Calculations on Rb₃As₂Br₉ (P3̄m1) with r2SCAN+rVV10 yield a volume of 32.2 Å³/atom.
Calculations on Sm3BiN (Pm-3m) with r2SCAN meta-GGA yield a volume of 24.1 Å³/atom.
Calculations on LiAg2BiNiO5 (Cmcm) with r2SCAN+U yield a volume of 13.5 Å³/atom.
With r2SCAN+U, we obtain for Co₂Cs₅O₇ (Cmcm) a volume of 23.4 Å³/atom.
Calculations on Cs4UO5 (I4) with r2SCAN+rVV10 yield a volume of 23.4 Å³/atom.
Calculations on hexagonal La2O3 (P-3m1) (at 7.5 GPa) with PET-MAD-S 1.6 (machine-learned potential) yield a volume of 15.3 Å³/atom. In experiments on La2O3 (Ia-3) at ambient pressure, the volume is 18.62 Å³/atom (diffraction).
Calculations on AlB2-type YB₂ (P6/mmm) with r2SCAN meta-GGA yield a volume of 12.1 Å³/atom. In experiments on YB2 (P6/mmm), the volume is 12.12 Å³/atom (diffraction).
Calculations on GaSc₂YN₄ (Cmmm) with DFT (PBEsol) yield a volume of 11.6 Å³/atom.